r2SCAN+SOC run on tetragonal LaRhSiN [No. 129] finished: volume = 16 Å³/atom
PET-OMat-S (machine-learned potential) run on orthorhombic calcium selenate [No. 31] finished: volume = 15 Å³/atom
PBEsol run on orthorhombic In₃PAs₂ [No. 44], -1.6% isotropic strain within the (001) plane finished: volume = 27 Å³/atom
r2SCAN+D3(BJ) run on rhombohedral LiAg₂PCl₆ [No. 146], -3% isotropic strain within the (0001) plane finished: volume = 30 Å³/atom
PET-OMat-S (machine-learned potential) run on rhombohedral Ca₂Rh₃In [No. 166] finished: volume = 20 Å³/atom
r2SCAN+rVV10 run on monoclinic InPuBr₄ [No. 15] finished: volume = 36 Å³/atom
HSE06 run on monoclinic HfWTi₂Si₄ [No. 6] finished: volume = 15 Å³/atom
r2SCAN run on tetragonal La₂Ni₃InSi₄ [No. 115] finished: volume = 17 Å³/atom
r2SCAN+rVV10 run on Rb2SrPbBr6 [P21/c] finished: volume = 37 Å³/atom
r2SCAN run on MgRu2Al2 [P4/mbm] finished: volume = 15 Å³/atom
r2SCAN+rVV10 run on orthorhombic BaIn₄Te₇ [No. 31] finished: volume = 37 Å³/atom
r2SCAN+U run on monoclinic Cr₂TiO₆ [No. 4] finished: volume = 10 Å³/atom
r2SCAN+rVV10 run on BaSiAs2 [I-42d] finished: volume = 27 Å³/atom
LDA run on U2Ni2In [P4/mbm] finished: volume = 18 Å³/atom
r2SCAN+rVV10 run on monoclinic CsAuSiSe₃ [No. 12] finished: volume = 31 Å³/atom
PET-MAD-S 1.6 (machine-learned potential) run on Sc3InAlN5 [R3m], -1.5% biaxial strain in the (10-10) plane finished: volume = 11 Å³/atom
r2SCAN+rVV10 run on triclinic La₃CBr₅ [No. 2] finished: volume = 32 Å³/atom
r2SCAN run on monoclinic Mg₃Pt₂ [No. 12] finished: volume = 16 Å³/atom
PET-OMAD-S (machine-learned potential) run on Cd6Mg2Se5Te3 [P3m1] finished: volume = 30 Å³/atom
PBE+D3 run on rhombohedral perovskite lanthanum aluminum oxide finished: volume = 11 Å³/atom [experiment: volume 11.05 Å³/atom (diffraction)]
r2SCAN run on cubic PdAgAuBi [No. 216] finished: volume = 19 Å³/atom
Stillinger-Weber (force field) run on wurtzite CdS [P63mc], -0.5% uniaxial strain along [1-100] finished: volume = 25 Å³/atom [experiment: unstrained CdS (P63mc): volume 25.12 Å³/atom (diffraction)]
r2SCAN+D3(BJ)-ATM run on LuSbO4 [I41/a] finished: volume = 12 Å³/atom
r2SCAN+U run on Tl2PuBr6 [P21/c] finished: volume = 36 Å³/atom
PET-OMAD-S+D3(BJ) (machine-learned potential) run on orthorhombic CsPbBr3 [Pnma], -1.2% uniaxial strain along [100] finished: volume = 34 Å³/atom [experiment: unstrained CsPbBr3 (Pnma): volume 39.66 Å³/atom (293 K, diffraction)]
r2SCAN run on rhombohedral AuNbN₂ [No. 166] finished: volume = 13 Å³/atom
HSE06+D3 run on NiScAlS4 [P2/c] finished: volume = 17 Å³/atom
r2SCAN+D3(BJ) run on monoclinic tin tetrafluoride [No. 15], under 2 GPa finished: volume = 11 Å³/atom [experiment: SnF4 (I4/mmm) at ambient pressure: volume 13.01 Å³/atom (diffraction)]
r2SCAN run on hexagonal WRhP₂ [No. 194] finished: volume = 14 Å³/atom
r2SCAN run on Sc3AlN [Pm-3m] finished: volume = 17 Å³/atom
r2SCAN run on tetragonal Al₂CS [No. 122] finished: volume = 15 Å³/atom
PBEsol run on Lu2Si2O7 [C2/m] finished: volume = 13 Å³/atom [experiment: volume 12.51 Å³/atom (293 K, diffraction)]